Laboratory data

As measured, LuH2 (face-centred cubic (fluorite type), Fm-3m, Z = 4, powder, X-ray diffraction refinement) is found to have a volume of the unit cell of 127.7 Å³.
As measured, Rb2WS4 (Pnma, 28 atoms per cell, diffraction) is found to have a volume of the unit cell of 836.5 Å³.
YFe4P12 (filled skutterudite, Im-3, Z = 2) was studied experimentally, and its volume of the unit cell equals 472.6 Å³.
Ca2Fe2O5 (Pnma, 36 atoms per cell, diffraction) was studied experimentally, and its volume of the unit cell equals 448.5 Å³.